Computed values

Mn2FeCoP2 (Pmc21) by DFT-r2SCAN => Bader partial charge averaged over Mn sites 0.87 e, Bader partial charge averaged over Fe sites 0.16 e, Bader partial charge averaged over Co sites -0.06 e, Bader partial charge averaged over P sites -0.92 e
CaCrF5 (C2/c) by r²SCAN+U => stiffness coefficient c44 38.7 GPa, stiffness coefficient c55 64.1 GPa, stiffness coefficient c66 18.9 GPa, stiffness coefficient c15 61.7 GPa, stiffness coefficient c25 -19.3 GPa, stiffness coefficient c35 -27.3 GPa
Bi2InS4I (C2/m) by HLE17 (remark: doubtful) => harmonic mean of the directional hole effective masses 0.914 mₑ
SnSeS (P63mc) by r²SCAN+rVV10 => calculated minimum direct band gap 1.34 eV, calculated electronic band gap Eg with SOC included 0.92 eV [experiment: SnSeS (alloy, P-3m1): band gap 1.59 eV (nanostructure, diffuse reflectance)]
double perovskite Ba2MgMoO6 by HSE06+BSE => Eb (lowest direct exciton) 1.123 eV
SnB4S7 (Pmn21) by DFT-r2SCAN (remark: signs depend on the cell's orientation) => Pockels tensor component r33 (electronic part) 1.22 pm/V, Pockels tensor component r13 (electronic part) -0.85 pm/V, Pockels tensor component r23 (electronic part) -0.51 pm/V, Pockels tensor component r51 (electronic part) -0.97 pm/V, Pockels tensor component r42 (electronic part) -0.55 pm/V
CuMgO2 (P21/m) by DFT-HSE06 => size of the largest magnetic moment inside any copper atomic sphere 0.72 μB, size of the largest magnetic moment inside any oxygen atomic sphere 0.15 μB
La2Ir4GaSb3 (P-4m2) by DFT-r2SCAN => interband part of Im ε(ω) at a photon energy of 0.5 eV 39, interband part of Im ε(ω) at a photon energy of 0.75 eV 32, interband part of Im ε(ω) at a photon energy of 1 eV 25, interband part of Im ε(ω) at a photon energy of 1.25 eV 23, interband part of Im ε(ω) at a photon energy of 1.5 eV 18, interband part of Im ε(ω) at a photon energy of 2 eV 13
LaCoGa (C2/m) by DFT-r2SCAN => per-atom electron population of the occupied La(5d) states 2.3, barycentre of the filled part of the La 5d band referenced to the Fermi energy -2.35 eV, per-atom electron population of the occupied La(4f) states 0.3, barycentre of the filled part of the La 4f band referenced to the Fermi energy -1.32 eV, per-atom electron population of the occupied Co(3d) states 7.9, barycentre of the filled part of the Co 3d band referenced to the Fermi energy -1.55 eV
BeSnN2 (Pna21), at 300 K by DFT-r2SCAN => lattice thermal conductivity along the a axis within a single 100 nm grain 8.0 W m-1 K-1, κL along b in a single 100 nm grain 9.2 W m-1 K-1, lattice contribution to the thermal conductivity along c within one grain of size 100 nm 9.4 W m-1 K-1
Cu2GaBSe4 (I-4), electrons by r²SCAN with spin–orbit coupling => peak relaxation-time-normalized power factor at 300 K with S at least 100 μV K⁻¹ in absolute value 1.5 ×10¹⁰ W/(m K² s), peak relaxation-time-normalized power factor at 600 K with S at least 100 μV K⁻¹ in absolute value 13 ×10¹⁰ W/(m K² s), peak relaxation-time-normalized power factor at 900 K with S at least 100 μV K⁻¹ in absolute value 30 ×10¹⁰ W/(m K² s)
NbPt7 (C2/m), neutral H interstitial defect (H_i), Pt-rich case, periodic cell with 32 atoms by r²SCAN+SOC (remark: doubtful: it includes the strain energy of another functional's geometry) => formation energy E_f 0.63 eV
Zr3Pt12Ga (P4/mmm) by DFT-r2SCAN => Drude plasma frequency 2.41 eV, RMS Fermi velocity 3.51 ×10⁵ m/s, bulk resistivity × electron mean free path 33.6 ×10⁻¹⁶ Ω m², lowest plasma frequency ωp 2.12 eV, plasma frequency along the direction where it is highest 2.55 eV, resistivity–mean free path product along the best axis 30.8 ×10⁻¹⁶ Ω m²
KVCl2F2 (Cmmm) by r²SCAN+U => V/N 20.4 Å³ per atom
A15 Cr3Pt, under 6 GPa by DFT-HSE06 => N(E) within ~0.2 eV of EF 0.962 states/eV per atom
Sr3LaPd8 (R3m) by DFT-r2SCAN => spectral position of the reflectivity minimum 440 nm, dip reflectance 44 %